Calculated properties

Sc2H2S in P-3m1 was studied in DFT (r2SCAN), where its volume equals 12.5 Å^3/atom. Ir3TiB4 in P6_3/m was studied in DFT (r2SCAN), where its n(Ti 3d) per atom summed over filled states equals 2.8, its EF-referenced center of mass of the occupied Ti 3d partial DOS equals -3.18 eV, its n(Ir 5d) per atom summed over filled states equals 7.8, its EF-referenced center of mass of the occupied Ir 5d partial DOS equals -4.58 eV, its n(B 2p) per atom summed over filled states equals 2.5 and its EF-referenced center of mass of the occupied B 2p partial DOS equals -5.89 eV. Within r2SCAN with HSE06 band edges, the Be self-interstitial in wurtzite beryllium monoxide (remark: further charges may be stable) is found to have a (2+/+) double donor level above the valence band of 6.43 eV, a (2+/+) double donor level below the conduction band of 3.15 eV, a (+/0) donor level above the valence band of 6.70 eV and a donor ionization energy (+/0) of 2.88 eV. Within DFT (r2SCAN), AgScSe2O6 in Pnma is found to have a n(Ag 4d) per atom summed over filled states of 10, a centroid of the occupied Ag 4d PDOS (E_VBM = 0) of -0.88 eV, a n(Sc 3d) per atom summed over filled states of 1.2, a centroid of the occupied Sc 3d PDOS (E_VBM = 0) of -3.51 eV, a n(Se 4p) per atom summed over filled states of 2.1 and a centroid of the occupied Se 4p PDOS (E_VBM = 0) of -5.02 eV. ordered Sc2Sn0.5Si0.5C in P-6m2 was studied in DFT (r2SCAN), where its ħω_p equals 4.81 eV, its root-mean-square Fermi velocity equals 8.79 ×10⁵ m/s, its ρ0λ product equals 20.2 ×10⁻¹⁶ Ω m², its smallest principal plasma frequency equals 0.49 eV, its largest principal value of ωp equals 5.88 eV and its electrical resistivity times electron mean free path (ρ·λ) for transport along the best axis equals 13.5 ×10⁻¹⁶ Ω m². Within hybrid DFT (HSE06), Mg incorporated on the Ga sublattice in Ga4GeSb2Te in I-42m is found to have an acceptor ionization energy (0/-) of 0.01 eV and a (0/-) acceptor level below the conduction band of 0.90 eV. Within hybrid DFT (HSE06), InKP2S7 in C2 (under 1 GPa pressure) (remark: doubtful) is found to have an orientationally averaged effective hole mass (harmonic average) of 1.221 m₀. Within r2SCAN with spin–orbit coupling, mobile holes (h⁺) in 3R-moly disulfide in R3m (remark: The undoped crystal's own electrons and holes change the coefficient by 10 μV/K or more up to 10¹⁸ per cm³ at 900 K, and the second set's often at heavier doping and lower temperature too. Those values hang on the gap, and on giving electrons and holes the same relaxation time. r2SCAN usually makes a gap too narrow. HSE06 gives these bands a gap of 1.41 eV) is found to have a S at carrier concentration 1e+18 cm⁻³ and T = 900 K of 438 μV/K, a S at carrier concentration 1e+19 cm⁻³ and T = 900 K of 400 μV/K, a S at carrier concentration 1e+20 cm⁻³ and T = 900 K of 213 μV/K and a S at carrier concentration 1e+21 cm⁻³ and T = 900 K of 77 μV/K. Within HSEsol, Ni incorporated on the Au sublattice (4-fold site) in AuFrCl3 in I4/mmm (sublattice concentration 1/8) is found to have a computed largest energy gap near the Fermi level of 0.580 eV, a computed energy gap between occupied and unoccupied states of 0.580 eV, a total spin moment per cell of 1 Bohr magnetons and a highest spin magnetic moment among all atomic sites of 1.193 Bohr magnetons. Within PET-OMAD-S (machine-learned potential), ordered AlAs0.8Sb0.2 in I-4m2 is found to have an arithmetic mean of the Voigt and Reuss shear moduli of 33.91 GPa, an isotropic Young's modulus in the Voigt–Reuss–Hill (VRH) scheme of 86.14 GPa, an elastic constant C11 of 112.8 GPa, an elastic constant C12 of 26.74 GPa, an elastic constant C13 of 47.41 GPa and an elastic constant C33 of 93.22 GPa. The (110) surface of AgMg2AlTe4 in I-42m (ending in AgAlTe2 over Te, from the bulk band edges) was studied in r2SCAN+rVV10, where its E_vac − E_VBM equals 5.79 eV. Within HSE06 with spin–orbit coupling, mobile holes (h⁺) in ZnBeSi2P4 in I-4 is found to have a maximum power factor divided by relaxation time at 300 K of 19 ×10¹⁰ W/(m K² s), a maximum power factor divided by relaxation time at 600 K of 54 ×10¹⁰ W/(m K² s) and a maximum power factor divided by relaxation time at 900 K of 94 ×10¹⁰ W/(m K² s). Within DFT (r2SCAN), TiSc3O6 in Ia-3 (remark: the magnetic order is undecided) is found to have a net spin moment of 0.10 μB per atom. ZnMoN2 in P63mc was studied in GW (G0W0 from HSE06), where its computed Eg (direct) equals 2.06 eV, its QP renormalization factor Z_VBM equals 0.78 and its Z_CBM equals 0.80. Electron transport in platinum disulphide in R-3m was studied in r2SCAN with spin–orbit coupling (remark: The undoped crystal's own electrons and holes change the coefficient by 10 μV/K or more up to 10¹⁸ per cm³ at 900 K, and the second set's often at heavier doping and lower temperature too. Those values hang on the gap, and on giving electrons and holes the same relaxation time. r2SCAN usually makes a gap too narrow. HSE06 gives these bands a gap of 1.77 eV), where its peak τ-scaled power factor σS²/τ at 300 K under the constraint abs(S) ≥ 100 μV K⁻¹ equals 31 ×10¹⁰ W/(m K² s). An O vacancy in B-diniobium pentoxide (Wyck. 8f, x/a = 0.11, y/b = 0.45, z/c = 0.97) was studied in r2SCAN with HSE06 band edges (remark: further charges may be stable), where its emission bandwidth at 300 K for hole capture by a center of charge +1 equals 0.64 eV. Within r2SCAN+rVV10 shifted to the HSE06 gap, Na2Pb2USe6 in C2/m is found to have a computed absorption threshold measured from the band-gap energy of 0.45 eV, a photon energy hν at the 10 per micron onset of direct absorption of 2.27 eV, an optical absorption coefficient for vertical transitions at a wavelength of 589 nm of 1.2 per μm and an ideal solar conversion efficiency of a 0.5 micron thick PV cell without phonon-assisted absorption of 17.6 %. Pt2LaCa in Fm-3m was studied in DFT (r2SCAN), where its ħω_p equals 5.44 eV, its root-mean-square Fermi velocity equals 7.47 ×10⁵ m/s and its ρ0λ product equals 12.7 ×10⁻¹⁶ Ω m². thallium cadmium trichloride in Pnma was studied in r2SCAN+rVV10, where its 44 component of the elastic stiffness tensor in Voigt notation equals 13.3 GPa, its 55 component of the elastic stiffness tensor in Voigt notation equals 11.2 GPa and its 66 component of the elastic stiffness tensor in Voigt notation equals 19.2 GPa. rubidium iodate in R3m was studied in DFT (r2SCAN), where its volume equals 18.7 Å^3/atom. Measurements on RbIO3 (Pm-3m) find a volume of 18.47 Å³/atom (diffraction). SnNi6Fe in P-6m2 was studied in r2SCAN with spin–orbit coupling, where its κ (magnetic hardness) equals 1.39, its upper bound on (BH)_max equals 115 kJ/m³ and its spin magnetization equals 0.76 T. AlNaH2 in Pm was studied in r2SCAN shifted to the HSE06 gap, where its RI at 589 nm (vibration direction 10° from a) equals 2.18, its refractive index at 589 nm at 33° to the c axis equals 2.23 and its RI at 589 nm (along b) equals 6.26. B27 hafnium monoboride was studied in DFT (r2SCAN), where its one-dimensional rms displacement of Hf atoms at 0 K equals 0.026 Å and its one-dimensional rms displacement of B atoms at 0 K equals 0.056 Å. Within hybrid DFT (HSE06), Ca2Sr2S3O in Imm2 is found to have a computed energy band gap of 3.57 eV. Within r2SCAN+D3(BJ)-ATM, β-NaFeO2-type zinc germanium dinitride is found to have a computed energy band gap of 2.30 eV. Experiment gives it a band gap of 3.4 eV (beta-NaFeO2-type orthorhombic, powder, UV-vis diffuse reflectance). Rb6BrF5 in C2/m was studied in r2SCAN+rVV10, where its mean net atomic charge of Rb from Bader analysis equals 0.87 e, its mean net atomic charge of Br from Bader analysis equals -0.80 e and its mean net atomic charge of F from Bader analysis equals -0.88 e. TiMnIrSi in F-43m was studied in DFT (r2SCAN), where its one-dimensional rms displacement of Ti atoms at 0 K equals 0.036 Å, its one-dimensional rms displacement of Mn atoms at 0 K equals 0.036 Å, its one-dimensional rms displacement of Ir atoms at 0 K equals 0.026 Å and its one-dimensional rms displacement of Si atoms at 0 K equals 0.045 Å. NiCoMo2Si2 in F-43m was studied in optPBE-vdW, where its density of electronic states g(E) within roughly 0.4 eV on either side of the Fermi level equals 1.204 states/eV per atom. Within r2SCAN+rVV10 with HSE06 band edges, Sn(100)/X2 oxyorthosilicate-structured Y2SiO5(001) is found to have a Schottky barrier height for electrons of 3.26 eV. Within DFT (r2SCAN), Y2ZrCo2 in P4/mbm is found to have a volume of 20.6 Å^3/atom. B2 titanium nickelide was studied in hybrid DFT (HSE06), where its isotropic shear modulus equals 82.4 GPa, its isotropic Young's modulus equals 210 GPa, its Poisson's ratio (polycrystalline average) equals 0.273, its elastic constant C11 equals 222 GPa, its elastic constant C12 equals 120 GPa and its elastic constant C13 equals 120 GPa. As measured, it has a Young's modulus of 83 GPa (austenite, approximate value), a Poisson's ratio of 0.33 (austenite), a C11 of 180 GPa (B2) and a C12 of 150 GPa (B2). As measured, TiNi (phase not stated) has a shear modulus of 27 GPa (parent (austenite) phase). InNiY in P-62m was studied in r2SCAN+rVV10+SOC, where its volume equals 19.7 Å^3/atom.